DFT-r2SCAN predicts that Pd2PtAl intermetallic (space group P4/mmm, no. 123) has an intrinsic resistivity at 300 K of 6.0 uOhm cm. DFT-r2SCAN predicts that La2PtNiB2N2 (space group P-4m2) has an intrinsic resistivity at 300 K of 35.1 uOhm cm. DFT-r2SCAN gives W3Mo intermetallic (space group Immm, no. 71) an intrinsic resistivity at 300 K of 5.4 uOhm cm. DFT-PBEsol gives calcium cobalt phosphide (CaCo2P2) (space group I4/mmm, no. 139) an intrinsic resistivity at 300 K of 20.0 uOhm cm. DFT-r2SCAN gives Zr3NiN (space group Cmcm) an intrinsic resistivity at 300 K of 33.0 uOhm cm. DFT-PBEsol predicts that PtRh (space group P4/mmm) has an intrinsic resistivity at 300 K of 6.1 uOhm cm. DFT-PBEsol gives yttrium zirconium boride (YZr2B6) (space group P6/mmm, no. 191) an intrinsic resistivity at 300 K of 7.3 uOhm cm. DFT-r2SCAN gives calcium copper silicide (CaCu2Si2) (space group I4/mmm, no. 139) an intrinsic resistivity at 300 K of 8.5 uOhm cm. DFT-r2SCAN gives palladium copper antimonide (PdCuSb2) (space group P-3m1, no. 164) (at the lattice parameters of PdAuSb2) an intrinsic resistivity at 300 K of 21.3 uOhm cm. DFT-r2SCAN predicts that MgAg2In intermetallic (space group Fm-3m, no. 225) has an intrinsic resistivity at 300 K of 6.3 uOhm cm. DFT-r2SCAN predicts that BaCaMgAu2 (space group I-4m2) has an intrinsic resistivity at 300 K of 36.7 uOhm cm. DFT-PBEsol gives Heusler Ru2FeSi an intrinsic resistivity at 300 K of 19.0 uOhm cm. DFT-r2SCAN gives AlAg intermetallic (space group Pmmn, no. 59) an intrinsic resistivity at 300 K of 6.4 uOhm cm. DFT-PBEsol gives ZnLaYAl (space group F-43m) an intrinsic resistivity at 300 K of 74.1 uOhm cm. DFT-r2SCAN gives WRu3 (space group P63/mmc) an intrinsic resistivity at 300 K of 28.0 uOhm cm. PBEsol + SOC predicts that LaAuAl3 (space group I4mm) has an intrinsic resistivity at 300 K of 15.0 uOhm cm. DFT-PBEsol predicts that Ta2Mo3 intermetallic (space group I4/mmm, no. 139) (at the lattice parameters of W2Mo3) has an intrinsic resistivity at 300 K of 4.4 uOhm cm. When unstrained Mo0.6Ta0.4 (alloy, Im-3m) is measured, the resistivity is 21.2 μΩ cm (273 K, dc four-probe). DFT-r2SCAN predicts that Ba2Ga7Sn intermetallic (space group P-4m2, no. 115) has an intrinsic resistivity at 300 K of 18.0 uOhm cm. DFT-PBEsol predicts that AlB2 (space group P6/mmm) has an intrinsic resistivity at 300 K of 3.6 uOhm cm.